Q: What does r2SCAN give for PdAg (P$\bar{6}$m2)?
A: The room-temperature resistivity is 4 uOhm cm.

Q: What does r2SCAN give for Cu3AuN (#221)?
A: The room-temperature resistivity is 12 uOhm cm.

Task: estimate the r2SCAN result for SrMg2Au (Cmcm).
Answer: room-temperature resistivity 18 uOhm cm

Q: What does PBEsol + spin-orbit coupling give for AuSn (Pnma)?
A: The room-temperature resistivity is 18 uOhm cm.
In the lab, AuSn (P63/mmc) shows a resistivity of 8 μΩ cm (298 K).

Q: What does PBEsol give for Fe$_3$Al (Immm)?
A: The room-temperature resistivity is 25 uOhm cm.
In the lab, Fe3Al (Fm-3m) shows a resistivity of 80 μΩ cm.

Q: What does r2SCAN give for NiP (Cmc21)?
A: The room-temperature resistivity is 48 uOhm cm.

Q: What does r2SCAN give for CrB-type CaSi (-1% [100] uniaxial strain)?
A: The room-temperature resistivity is 34 uOhm cm.
In the lab, unstrained CaSi (Cmcm) shows a resistivity of 282 μΩ cm (polycrystal, 273 K).

Q: What does r2SCAN give for TiCoAl$_5$ (P4/mmm)?
A: The room-temperature resistivity is 11 uOhm cm.

Q: What does PBEsol + spin-orbit coupling give for tetradymite-type Hf$_2$PTe$_2$ (R$\bar{3}$m)?
A: The room-temperature resistivity is 38 uOhm cm.

Task: estimate the PBEsol result for Sc4Al2CN (P-3m1) (on the lattice of Sc4Ga2CN).
Answer: room-temperature resistivity 70 uOhm cm

Task: estimate the r2SCAN result for ScNiSi (P-62m).
Answer: room-temperature resistivity 26 uOhm cm

Task: estimate the r2SCAN result for Hf$_2$Nb$_2$Cu (I4/mmm).
Answer: room-temperature resistivity 31 uOhm cm

Q: What does PBEsol give for VRu$_3$Ir$_2$ (P$\bar{6}$2m)?
A: The room-temperature resistivity is 15 uOhm cm.

Task: estimate the PBEsol result for C15 ZrCo$_2$ (Fd$\bar{3}$m) (+0.8% [001] uniaxial strain).
Answer: room-temperature resistivity 43 uOhm cm

Task: estimate the r2SCAN result for CoNiGeSi (Pmc2$_1$) (constrained to the PdNiGeSi lattice).
Answer: room-temperature resistivity 53 uOhm cm

Task: estimate the r2SCAN result for alpha-TiAu.
Answer: room-temperature resistivity 16 uOhm cm